DFT results

r²SCAN predicts that ZrNiRhCu (Pmmm) has a reflectivity (450 nm) of 62 %, a reflectivity (550 nm) of 64 %, a reflectivity (633 nm) of 63 % and a reflectivity (650 nm) of 63 %.
r²SCAN gives Ag4SbSe5 (I4/m) a bulk resistivity times mean free path along the axis where the product is largest of 24.7 ×10⁻¹⁶ Ω m².
SevenNet-l3i5 (machine-learned potential) predicts that Mg2Al (C2/c) has a bulk modulus B0 of 46 GPa.
r2SCAN with HSE06 band edges predicts that an Al_Zr center in Ca2ZrTiSi2O10 (P-1) has an unpaired-electron count n_unp at a net charge of +1 of 0.00, an unpaired-electron count n_unp at a net charge of 0 of 1 and an unpaired-electron count n_unp at a net charge of -1 of 0.00.
r2SCAN+rVV10 gives Bi2OSe2 (Cmc21) a bulk modulus B0 of 46 GPa.
r²SCAN gives Sc3Hf5N8 (R-3m) a real part of the dielectric function at 633 nm of -8.8 and an Im(ε) at 633 nm of 0.96.
r2SCAN with HSE06 band edges gives O vacancy in Y3ScO6 (Cmc21) (site 8b at 0.16 0.01 0.27) an unpaired-electron count n_unp at a net charge of +2 of 0.00, an unpaired-electron count n_unp at a net charge of +1 of 1, an unpaired-electron count n_unp at a net charge of 0 of 0.00, an unpaired-electron count n_unp at a net charge of -1 of 1 and an unpaired-electron count n_unp at a net charge of -2 of 0.00.
r2SCAN+SOC gives holes in MgCdTe2 (Pmn21) a Seebeck coefficient S at T = 900 K and doping concentration 1e+18 cm⁻³ of 658 μV K⁻¹, a Seebeck coefficient S at T = 900 K and doping concentration 1e+19 cm⁻³ of 460 μV K⁻¹, a Seebeck coefficient S at T = 900 K and doping concentration 1e+20 cm⁻³ of 268 μV K⁻¹ and a Seebeck coefficient S at T = 900 K and doping concentration 1e+21 cm⁻³ of 101 μV K⁻¹.
r2SCAN+rVV10 gives KTl3Br4 (Cmmm) a mean Bader charge on potassium atoms of 0.84 e, a mean Bader charge on thallium atoms of 0.67 e and a mean Bader charge on bromine atoms of -0.71 e.
r²SCAN gives γ-Si3N4 (Fd-3m) (+1% biaxial strain in the (111) plane) (remark: without LO-TO splitting) a highest-frequency Γ mode without LO–TO splitting of 958 1/cm. As measured, unstrained Si3N4 (P63/m) has a highest zone-centre phonon of 1047 cm⁻¹ (Raman).
DD-RSH-CAM gives a W_Hf center in ferroelectric orthorhombic HfO2 (remark: further charges may be stable) a (-1/-4) transition level above the valence band of 6.01 eV and a (-1/-4) transition level below the conduction band of 1.18 eV.
HSE06 gives TlIn4IBr4 (Imm2) an alloy formation enthalpy from the Immm parent compounds TlIn4I5 and TlIn4Br5 of 3.908 meV atom⁻¹.
HSE06 predicts that LiAlSe2 (Pna21) has a calculated band-gap energy of 4.2 eV. In the lab, LiAlSe2 (Pna21) shows a band gap of 3.6 eV (powder, optical band gap).
r²SCAN gives Au8Al2Ge (C2/m) an Im ε_inter at ħω = 3 eV of 8.2 and an Im ε_inter at ħω = 5 eV of 5.1.
PET-OMat-S+D3(BJ) (machine-learned potential) predicts that YScIn2N4 (C2/m) has a lowest zone-center optical phonon frequency (negative if imaginary) of 119.6 1/cm, a mean phonon thermal conductivity κph at a temperature of 300 K of 8.388 W/(m·K) and an average κL at 300 K (isotopically pure) of 8.392 W/(m·K).
optB88-vdW predicts that Nb10MnRe (I4/mmm) has a calculated band-gap energy of 0.0 eV.